DFT results

At the r²SCAN+U level, FeCr(BO3)2 (P21/c) shows a crystal density of 4.24 g/cm³ and a signed distance to the hull of all other phases (positive above) of 1 meV atom⁻¹.
According to DFT-r2SCAN, Ba2Cu2US5 (C2/m) has a crystal density of 5.66 g/cm³ and a cohesive energy of 4.92 eV/atom.
At the DFT-PBE level, Hf2Ge (I4/mcm) (biaxial ε_∥ = -1.2%, (001) plane) (remark: doubtful: the k-mesh, or the interpolation on it, may be too coarse) shows a DOS near E_F (about ±0.2 eV) of 0.384 states/eV per atom.
At the DFT-r2SCAN level, CaTiF6 (R-3) shows a volume of 16.7 Å³ per atom. In the lab, CaTiF6 (R-3m) shows a volume of 16.99 Å³/atom (diffraction).
At the DFT-r2SCAN level, MgAg2Cd (Fm-3m) shows a ρ_ph(300 K) along the best-conducting direction (r2SCAN) of 4.48 micro-ohm cm.
According to PET-OMAD, ScZr2Ga (P4/mmm) has a MLIP-predicted thermal pressure coefficient αK_T at 300 K of 4.61 MPa/K.
At the DFT-PBEsol level, IrBe2 (I4/mmm) shows a smallest principal value of the phonon-limited resistivity tensor at 300 K of 9.23 micro-ohm cm, a ratio of the largest to the smallest principal resistivity of 1.26, a resistivity due to phonon scattering at 77 K, calculated with Ziman's formula of 1.24 micro-ohm cm, a phonon-limited (1/ρ)(dρ/dT) at T = 300 K of 0.43 % per K, an electron mean free time in the Drude model at 300 K of 12.9 fs and a DFT-PBEsol intraband plasma frequency of 5.96 eV.
At the DFT-r2SCAN level, Eu5Nb4TcO20 (C2/c) shows a crystal density of 6.57 g/cm³, a signed distance to the hull of all other phases (positive above) of -18 meV atom⁻¹, a cohesive energy of 6.33 eV/atom and a Fermi-level density of states of 0.60 per eV per atom.
According to DFT-r2SCAN, EuIr4B4 (P42/n) has a rigidity modulus of 80 GPa and a Young's modulus of elasticity of 215 GPa.
According to rev-vdW-DF2, AuCu3-type YIn3 (Pm-3m) has a DOS near E_F (about ±0.2 eV) of 0.439 states/eV per atom and a mean magnitude of the group velocity on the Fermi surface of 7.449 10⁵ m/s.
At the DFT-HSE06 level, Ga2Sb2Te5 (P3m1) shows a theoretical E_gap of 0.67 eV.
At the DFT-r2SCAN level, Sr2Eu2Bi2O (I4/mmm) shows a crystal density of 7.07 g/cm³, a signed distance to the hull of all other phases (positive above) of -20 meV atom⁻¹, a cohesive energy of 3.92 eV/atom and a Fermi-level density of states of 0.06 per eV per atom.